r2SCAN gives InGa3PAs3 (R3m) (+1% uniaxial strain along [1-100]) (remark: without LO-TO splitting) a highest Γ-point phonon frequency of 334 cm^-1.
r2SCAN predicts that iridium monoboride (Cmcm, #63) has a DOS at EF with SOC of 0.11 per eV per atom and a cohesive energy with SOC of 6.52 eV per atom.
r2SCAN+U gives manganosite (manganese monoxide) a calculated minimum vertical gap between the valence and conduction bands of 2.70 eV.
MACE-MPA-0 (machine-learned potential) gives Cs2GaScO4 (P2/m, #10) a bulk modulus K of 93 GPa.
r2SCAN gives Hf4ZnInC2 (P-6m2) a ρ × λ (worst axis) of 83.5 ×10⁻¹⁶ Ω m².
r2SCAN+rVV10 gives C7H14O6P2 (C2/c, #15) a carbon 2p occupation number per atom of 3.0, a normalized first moment of the occupied C 2p projected density of states about the VBM of -4.20 eV, a hydrogen 1s occupation number per atom of 0.7, a normalized first moment of the occupied H 1s projected density of states about the VBM of -4.62 eV, a phosphorus 3p occupation number per atom of 1.3 and a normalized first moment of the occupied P 3p projected density of states about the VBM of -4.72 eV.
r2SCAN gives ZnRh2Se4 (Fd-3m, #227) a ratio of bulk modulus to shear modulus of 2.42, a speed of longitudinal sound waves of 4.65 km s⁻¹, a transverse acoustic velocity of 2.40 km s⁻¹, a vm of 2.69 km s⁻¹, a Debye temperature of 293 K and a theoretical minimum κL of 0.70 W m⁻¹ K⁻¹.
In the lab, Ag2SeO3 (P21/c) shows a volume of 14.53 Å³/atom (diffraction). r2SCAN predicts that silver(I) selenite (P2_1/c, #14) has an average volume per atom of 14.5 Å³ per atom.
r2SCAN predicts that Pd5Cu5Ag2 (P-1) has a plasma frequency of 5.67 eV, a square root of the mean-square Fermi velocity of 7.43 ×10⁵ m/s, a ρ0λ product of 11.7 ×10⁻¹⁶ Ω m², an ωp,min of 5.26 eV, a maximum plasma energy ħω_p of 5.87 eV and a product of resistivity and electron mean free path along the most favourable axis of 10.9 ×10⁻¹⁶ Ω m².
r2SCAN predicts that Bi2PtSe2 (P1, #1) has a net magnetic moment μ of 0.00 μB per atom.
r2SCAN+rVV10 predicts that Fr2PtCl6 (Fm-3m, #225) has a distance to the convex hull of 0.0 meV atom⁻¹, a density of 5.17 g cm⁻³ and an energy of formation including the spin-orbit interaction of -1.562 eV per atom.
r2SCAN predicts that Pd5BiSb (P4/mmm, #123) has a mean imaginary part of the interband dielectric function from 800 to 2500 nm of 29.
LDA gives Ag12NiIn3 (P4/mmm) a density of states within about 0.4 eV of the Fermi energy of 0.375 states/eV per atom.
r2SCAN+rVV10 gives Y2ZrS5 (Pnma, #62) a G-modulus of 50 GPa and an elastic modulus of 127 GPa.
r2SCAN gives Sc12GaAl3 (P4/mmm, #123) a net magnetic moment μ of 0.44 μB per atom.
r2SCAN+rVV10 gives TlCu2MnTe4 (I-42m, #121) a DOS at EF with SOC of 0.32 per eV per atom.
SOGGA predicts that the As_Se defect (site 3 of 3) in Ta2Se3Te (P-6m2, #187) (1/18 substitution) (remark: doubtful: it includes the strain energy of another functional's geometry) has a substitution energy of 1.71 eV.
WC predicts that La2CuSi (Pmm2, #25) has a density of states within about 0.2 eV of the Fermi energy of 0.765 states/eV per atom and a ⟨vF⟩ of 2.494 10⁵ m/s.
PBEsol gives ScTi2Sn (Cmcm, #63) a density of 5.42 g cm⁻³, an energy relative to the most stable decomposition products of 3 meV atom⁻¹ and a N(EF) of 0.78 per eV per atom.
r2SCAN gives RhIr3 (I4/mmm, #139) a Rh 4d partial density of states at the Fermi level per eV per Rh atom of 1.01 and an Ir 5d partial density of states at the Fermi level per eV per Ir atom of 0.83.
r2SCAN+rVV10 gives the rhombohedral NiS (10-11)/tetragonal TaO2 (100) interface a shortest interatomic distance across the interface of 1.96 Å.
r2SCAN with HSE06 band edges gives the Sb_i defect in AgNiSbS3 (P2_12_12_1, #19) (in the growth regime where the defect forms most readily) (remark: further charges may be stable) a defect formation energy of the +3 charge state for EF at the valence band edge of 0.25 eV.
r2SCAN gives Ni4GaSn (Pmc2_1, #26) a real part ε1 of the complex permittivity for 633 nm light of -5.9 and an imaginary dielectric function ε2(633 nm) of 15.
TASK predicts that C12H12N2Te2 (P-1, #2) (pressurized to 3 GPa) has a calculated E_gap of 1.79 eV.